Reported measurements

Q: What volume of the conventional unit cell has been measured for SrSi2 (SrSi2 type, P4332, Z = 4)?
A: 279.7 Å³, or 23.31 Å³ per atom.

Q: What volume of the conventional unit cell has been measured for Re7B3 (hexagonal, P63mc, Z = 2)?
A: 237.7 Å³, or 11.89 Å³ per atom.

Task: give the experimental result for AuNa2 (CuAl2 type, I4/mcm, 12 atoms per cell).
Answer: volume of the conventional unit cell 303.8 Å³, or 25.31 Å³ per atom

Q: What volume of the conventional unit cell has been measured for BAsO4 (tetragonal, I-4, 12 atoms per cell)?
A: 135.5 Å³, or 11.29 Å³ per atom.

Task: give the experimental result for EuCuSF (P4/nmm, Z = 2).
Answer: volume of the conventional unit cell 134.7 Å³, or 16.83 Å³ per atom

Task: give the experimental result for Cr2Zr (MgZn2 type (C14), P63/mmc, Z = 4, listed as low-temperature form).
Answer: volume of the conventional unit cell 185.5 Å³, or 15.46 Å³ per atom

Q: What volume of the conventional unit cell has been measured for Na2Co2B12O21 (C2/c, 148 atoms per cell, 295 K, diffraction)?
A: 1477 Å³, or 9.98 Å³ per atom.

Q: What volume of the conventional unit cell has been measured for CePd2Ga2 (P4/nmm, Z = 2, polycrystal, 295 K, powder XRD)?
A: 192.8 Å³, or 19.28 Å³ per atom.

Task: give the experimental result for Sc2BeIr5B2 (P4/mbm, Z = 2, X-ray diffraction).
Answer: volume of the conventional unit cell 255 Å³, or 12.75 Å³ per atom

Q: What volume of the conventional unit cell has been measured for CuBe (γ, CsCl type, Pm-3m, 2 atoms per cell, equilibrium precipitate in Cu-Be alloy)?
A: 19.68 Å³, or 9.84 Å³ per atom.

Task: give the experimental result for SrSnF4 (tetragonal, P4/nmm, 12 atoms per cell).
Answer: volume of the conventional unit cell 199.5 Å³, or 16.63 Å³ per atom

Task: give the experimental result for Mg2Pb (Fm-3m, Z = 4, diffraction).
Answer: volume of the conventional unit cell 319.5 Å³, or 26.62 Å³ per atom

Q: What volume of the conventional unit cell has been measured for GdCo3B2 (P6/mmm, 6 atoms per cell, X-ray diffraction)?
A: 66.91 Å³, or 11.15 Å³ per atom.

Task: give the experimental result for CaGa2Ni (Cmcm, 16 atoms per cell, 293 K, Guinier X-ray powder diffraction).
Answer: volume of the conventional unit cell 292.7 Å³, or 18.29 Å³ per atom

Task: give the experimental result for BeO (bromellite, P63mc, 4 atoms per cell, single crystal, X-ray diffraction).
Answer: volume of the conventional unit cell 27.12 Å³, or 6.78 Å³ per atom

Task: give the experimental result for DyCuAl (P-62m, Z = 3, polycrystal, 300 K, X-ray powder diffraction).
Answer: volume of the conventional unit cell 172.2 Å³, or 19.13 Å³ per atom